{"compound": "orthorhombic MnNiSi", "method": "r²SCAN", "relative volume increase due to zero-point motion [% of volume]": 0.70, "volume V at T = 300 K [Å³/atom]": 12.13, "mass density at 300 K [g/cm³]": 6.47, "B_static [GPa]": 152, "incompressibility at 0 K [GPa]": 147, "incompressibility at 300 K [GPa]": 142}
{"compound": "Co2AlSi2", "space_group": "P-3m1", "method": "r²SCAN", "relative volume increase due to zero-point motion [% of volume]": 0.65, "volume V at T = 300 K [Å³/atom]": 12.17, "mass density at 300 K [g/cm³]": 5.49, "B_static [GPa]": 194, "incompressibility at 0 K [GPa]": 189, "incompressibility at 300 K [GPa]": 186}
{"compound": "CsCl-type MnNi", "method": "r²SCAN", "relative volume increase due to zero-point motion [% of volume]": 0.48, "volume V at T = 300 K [Å³/atom]": 12.59, "mass density at 300 K [g/cm³]": 7.49, "B_static [GPa]": 152, "incompressibility at 0 K [GPa]": 150, "incompressibility at 300 K [GPa]": 147, "measured": "volume 13.23 Å³/atom (diffraction)"}